Q: What does isotropic Eliashberg theory in PBEsol give for RhCuBe2 (space group No. 225)?
A: The superconducting Tc within the isotropic approximation to Eliashberg theory is 0.0 K.

Q: What does BLYP give for rock-salt scandium monoantimonide?
A: The atomic volume is 26.9 Å3/atom.
Experimentally, it has a volume of 24.87 Å³/atom (diffraction).

Q: What does PBE give for HgCo2S2 (space group No. 139)?
A: The largest site-resolved magnetic moment is 0.46 Bohr magnetons, the μ0M is 0.10 T, the spin polarization ratio at the Fermi energy (absolute value) is 41 % and the ferromagnetic stabilization energy relative to the lowest competing magnetic order is 0.0 meV per magnetic atom.

Task: estimate the r²SCAN+D4 result for HfMoO4(SeO3) (space group No. 1).
Answer: calculated density 4.76 g/cc and signed distance to the hull of all other phases (positive above) 34 meV per atom

Task: estimate the r²SCAN+rVV10 result for LuAg3Sc2S6 (space group No. 162).
Answer: total (electronic + ionic) dielectric constant 23.1

Q: What does r²SCAN+rVV10 give for PtAs2 (space group Pa-3)?
A: The calculated density is 10.66 g/cc, the signed distance to the hull of all other phases (positive above) is -352 meV per atom and the cohesion energy is 4.68 eV per atom.
As measured, it has a density of 10.6 g/cm³ (sperrylite).

Task: estimate the PBE result for Tl10SeI8 (space group No. 1).
Answer: atomic volume 46.5 Å3/atom

Q: What does PET-OMAD-S (machine-learned potential) give for hcp rhenium (space group No. 194) (biaxially strained by +2.4% in the (0001) plane)?
A: The lowest optical-branch frequency at the BZ center (negative for an imaginary mode) is 111.5 cm-1.